Computed values

Li2SrCu2N2 (space group I41/amd, no. 141) | r²SCAN+SOC | valence-band spin splitting 0.00 meV | valence-band spin-splitting coefficient α 0.00 eV Å | spin splitting of the conduction band 0.00 meV | conduction-band spin-splitting coefficient α 0.00 eV Å
(20-1)-oriented In5Bi2Te surface (space group Cm, no. 8) | r²SCAN+rVV10 | γ_surf 0.5 J/m2
Ca2CoCu3Ge4 (space group P-4m2, no. 115) | r²SCAN | formation energy per atom -0.4 eV/atom
Pu2TcPt3Si4 (space group P-4m2, no. 115) | r²SCAN | distance between the nearest platinum and silicon atoms 2.42 angstrom | distance between the nearest technetium and silicon atoms 2.45 angstrom | distance between the nearest plutonium and silicon atoms 3.21 angstrom
In4Ga5Sn2 (space group P2/m, no. 10) | r²SCAN | formation energy per atom 0.1 eV/atom
Y3Cu3Sb4 (space group I-43d), Mg on Y's site, in the growth that favours it most | r²SCAN with HSE06 band edges | defect formation energy at the valence band maximum (q = 0) 0.94 eV | defect formation energy at the valence band maximum (q = -1) 0.95 eV
Zr3Zn4Sn2 (space group C2/m, no. 12) | r²SCAN | maximum ρλ over the transport axes 70.6 ×10⁻¹⁶ Ω m²
Cu2AgInTiSe4 (space group P-42m, no. 111) | rMS-RPBEl | volume per atom 26 Å^3/atom
magnesium heptaboride (space group Imma, no. 74) | GW (G₀W₀@r²SCAN) | calculated bandgap energy 2.3 eV [experiment: band gap = 1.9 eV (single crystal, UV-vis spectroscopy)]
chalcopyrite copper gallium telluride | an optimally tuned hybrid with spin-orbit coupling | calculated bandgap energy 1.2 eV [experiment: band gap = 1.24 eV (at about 300 K)]
(100)-oriented BaW3O10 surface (space group P21/c, no. 14) | r²SCAN | VBM depth below vacuum 7.6 eV
Ba2AgGa (space group R3m, no. 160) | r²SCAN+rVV10 | width of the hyperbolic region 0.00 eV | average interband ε₂ between 800 and 2500 nm 30